First-principles data

Q: What does PET-OMAD, quasi-harmonic to first order, at constant pressure (on a structure that the potential relaxed and DFT didn't) give for Bi2CoHf6 (space group #189)?
A: The heat capacity at constant pressure at 300 K by a learned potential is 218.7 J/(mol K).

Q: What does PBEsol, harmonic give for Al2NaKSe4 (space group #97) (element: Na)?
A: The PBEsol first phonon gap edge ratio (upper/lower, 1 if gapless) is 1.4, the E_ZPE from PBEsol phonons is 31.0 meV atom⁻¹, the phonon entropy at 298 K calculated with the PBEsol functional is 296.0 J/(mol K), the Na-projected mean phonon frequency from PBEsol is 85 1/cm and the average force constant of the Na atoms from DFT-PBEsol is 13 N/m.

Q: What does a learned potential, harmonic, on a structure that the potential relaxed and DFT didn't give for Li2CdSiS4 (space group I-4)?
A: The first phononic band gap edge ratio from a machine-learned interatomic potential (upper/lower, 1 when there is no gap) is 1.22, the E_ZP (ML potential) is 51.2 meV atom⁻¹ and the vibrational entropy at 298 K from a machine-learning potential is 200.8 J/(mol K).

Task: estimate the PET-OMAD, anharmonic (SCPH), at 300 K (on a structure that the potential relaxed and DFT didn't) result for NiTiSi (space group #216) (temperature: 300).
Answer: volume at 300 K from SCPH with a machine-learned potential 14.16 A^3/atom and SCPH vibrational entropy S_vib at 300 K (MLIP) 65.4 J/(mol K)
Experiment gives NiTiSi (Pnma) a volume of 13.19 Å³/atom (diffraction).